Calculated properties

CsKReBr6 (F-43m) by r2SCAN (remark: not the ground state) → hole mass (harmonic mean over directions) 2.060 m_e, largest spin moment on one atom 2.518 μB
Ca2NBr (R-3m) by r2SCAN → electron Frohlich coupling 1.91, electron polaron binding 95 meV, electron polaron mass 0.89 m_e, mean longitudinal polar phonon 49 meV
L12 Pd3Pt by r2SCAN → volume 15.0 Å³ per atom
MnPt9Ga2 (P4/mmm) by r2SCAN → sizes of spin moments (with spin-orbit coupling, Mn) 4.07 μB, net spin moment (with spin-orbit coupling) 4.52 μB per formula unit
LaYMgO4 (P2_1/m) by r2SCAN+rVV10 → formation energy -3.55 eV per atom
FePd2 (Pnma) by PBEsol+DMFT → largest lasting moment of a d shell in the paramagnet 2.902 μB, largest instantaneous moment of a d shell 3.022 μB
Ac2AlRhO6 (Fm-3m) by r2SCAN → energy above hull 8 meV/atom, cohesive energy 6.28 eV/atom, density 9.31 g/cm³, formation energy with spin-orbit coupling -2.964 eV/atom
LiZrPtIn (F-43m) by r2SCAN+rVV10 → calculated band gap 1.27 eV
Ba2Pd6CuP (R-3m) by r2SCAN → mean Bader basin volume (Ba) 25.4 Å³, mean Bader basin volume (Pd) 21.0 Å³, mean Bader basin volume (Cu) 13.5 Å³, mean Bader basin volume (P) 15.4 Å³
Ag2Ga2Se3S (C2), at 300 K by r2SCAN → frequency below which heat is carried (50%) 34 cm-1, frequency below which heat is carried (90%) 132 cm-1
Ti2VO5(OH) (P2_1/c) by r2SCAN+U → electron density of states mass 4.0 m_e, effective density of conduction states at 300 K 2e+20 per cm³, distance to the next conduction band of its spin 0.00 eV, distance to the conduction bottom of the other spin 0.29 eV, hole mass 12 m_e, hole density of states mass 4.7 m_e
ZrIrZnIn (F-43m), -1% uniaxial strain along [110] by PET-OMat-S (machine-learned potential) (remark: without LO-TO splitting) → highest zone-center phonon 188 cm⁻¹
Cu3AsS4 (P-43m) by r2SCAN → volume 18.2 Å³ per atom; vs expt.: Cu3AsS4 (Pmn21): volume 18.46 Å³/atom (diffraction)
Fm-3m LiCl(100) on P-3m1 SrZn2P2(0001) by r2SCAN+rVV10 with HSE06 band edges → valence offset (film less substrate) -3.47 eV, conduction offset (film less substrate) 2.98 eV
ordered Mg0.75Hg0.25Te (P-43m), electrons in the conduction band by r2SCAN+SOC → highest power factor over relaxation time (300 K) 3.2 ×10¹⁰ W/(m K² s), highest power factor over relaxation time (600 K) 8.8 ×10¹⁰ W/(m K² s), highest power factor over relaxation time (900 K) 16 ×10¹⁰ W/(m K² s)
beta-Bi2Pd by r2SCAN-L → density of states within about 0.2 eV of the Fermi level 0.449 states/eV per atom, mean Fermi velocity 8.000 10⁵ m/s